Calculated properties

r2SCAN run on ScNb2Mn3 (space group P4/mmm), 2 GPa (remark: doubtful: the run may have ended in a false, metastable or unconverged electronic or spin state) finished: frequency of the lowest Γ-point optical mode (negative values denote imaginary frequencies) = 96.66 cm-1
r2SCAN+rVV10 run on CeSbBr6 (space group C2/m) finished: magnetization M = 0.12 μ_B/atom
revTPSS run on Cs4Cd4P2BiSb (space group P4mm), superlattice with 1/1 periodicity finished: computed energy gap = 0.00 eV
r2SCAN+rVV10 run on CsLiTcI6 (space group P312) finished: average technetium spin moment with its induced spin polarisation included = 3 Bohr magnetons
MACE-MPA-0 (machine-learned potential) run on Mn3Rh (space group Pm-3m), biaxially strained by +0.75% in the (001) plane finished: frequency of the lowest Γ-point optical mode (negative values denote imaginary frequencies) = 118.9 cm-1
r2SCAN run on ZrGaSi (space group Cmcm) finished: Ga quadrupolar coupling magnitude = 13.7 MHz, highest nuclear quadrupole resonance frequency of gallium = 6.90 MHz, principal component of the electric field gradient at the silicon site = 4.10 ×10²¹ V/m², η of the EFG at Si = 0.68
r2SCAN+rVV10 run on rhombohedral Sb(0001)/tetragonal SnO(001) interface (remark: this method failed a lab check: work of separation) finished: work of separation W_sep = 0.339 J/m2
r2SCAN+DMFT at 600 K with a fixed double counting run on Mn2TiGe (space group Fm-3m), double counting: fixed, bands: r2scan, kelvin: 600 finished: relative change in resistivity for a tenfold reduction in the assumed scattering rate = 23 %, electronic contribution to the thermal conductivity of the paramagnetic phase at 600 K (DMFT) = 8.3 W m-1 K-1
r2SCAN+rVV10 with HSE06 band edges run on AgMg2AlSe4 (space group I-42m), vacancy on the Mg sublattice (remark: further charges may be stable) finished: number of unpaired spins in charge state +2 = 0.00, number of unpaired spins in charge state 0 = 2, number of unpaired spins in charge state -1 = 1, number of unpaired spins in charge state -2 = 0.00
SG4 run on CsPbAs (space group R3m) (remark: doubtful) finished: average ε_∞ = 12.16, direction-averaged n(0) = 3.487
r2SCAN run on LiAlSi2O6·H2O (space group P1) (remark: signs depend on the cell's orientation) finished: EO coefficient r11 = 0.73 pm/V, EO coefficient r53 = -0.47 pm/V, EO coefficient r31 = -0.39 pm/V, EO coefficient r63 = 0.32 pm/V, EO coefficient r23 = 0.25 pm/V, EO coefficient r41 = 0.23 pm/V
HSE06 run on InGeS3 (space group P-31m), F atom occupying a S lattice site finished: (-1/+1) level relative to the valence band maximum = 1.09 eV, (-1/+1) level's depth below the conduction band minimum = 0.82 eV
DD-RSH-CAM run on Cs2GeCl6 (space group Fm-3m), Al atom occupying a Ge lattice site finished: (-1/+1) level relative to the valence band maximum = 2.47 eV, (-1/+1) level's depth below the conduction band minimum = 3.02 eV
r2SCAN run on half-Heusler ZrPtSn, uniaxial strain ε = +3% along [001] finished: theoretical density = 10.24 g/cm^3, average nearest-neighbor distance ⟨d_NN⟩ = 2.774 Å, shortest Zr–X distance (X in the first shell) = 2.774 Å, maximum first-shell bond length around zirconium = 2.774 Å, mean lateral strain ε_lat = -0.923 %
r2SCAN run on Sc3Co2RuSn3 (space group P-62m) finished: magnetization M = 0.00 μ_B/atom
HSE06 run on Sc2PAs (space group P63/mmc) finished: formation energy per atom = -1.62 eV/atom
GFN1-xTB (tight binding) run on BeSe (space group P42/mnm), uniaxial strain ε = +1% along [001] (remark: without LO-TO splitting) finished: maximum zone-center phonon frequency (no LO-TO splitting) = 606 cm-1 [lab value: BeSe (F-43m): highest zone-centre phonon = 501 cm⁻¹ (film, Raman scattering)]
r2SCAN run on Na6GaNb3Si6O24 (space group P1) finished: elastic shear modulus = 60 GPa, modulus of elasticity in tension = 151 GPa
r2SCAN run on IrSe2 (space group Pa-3), (210) surface plane finished: surface energy = 0.51 J/m2
r2SCAN run on TaZnGaSi (space group I-4m2) finished: N(E) within ~0.2 eV of E_F = 0.374 states/eV per atom, Fermi-surface average of v_F = 4.643 10⁵ m/s, orientationally averaged unscreened plasma frequency = 4.307 eV, basal-plane Drude plasma energy ħω_p = 4.546 eV, intraband plasma frequency ω_p (E ∥ c) = 3.782 eV, orientation-averaged ρλ product = 15.31 10⁻¹⁶ Ω m²
r2SCAN run on TaNbB3 (space group Cmcm) finished: elastic tensor component C11 = 506 GPa, elastic tensor component C12 = 180 GPa, elastic tensor component C13 = 179 GPa, elastic tensor component C22 = 600 GPa, elastic tensor component C23 = 137 GPa, elastic tensor component C33 = 607 GPa
r2SCAN run on ScIr6Ga5 (space group Immm) finished: computed energy gap = 0.00 eV
r2SCAN run on CrCoIr6 (space group P4/mmm) finished: DOS at E_F with SOC = 0.79 per eV per atom, cohesive energy including spin-orbit coupling = 5.91 eV/atom
LDA run on TiSiC2 (space group P3m1) finished: frequency of the lowest Γ-point optical mode (negative values denote imaginary frequencies) = 203.3 cm-1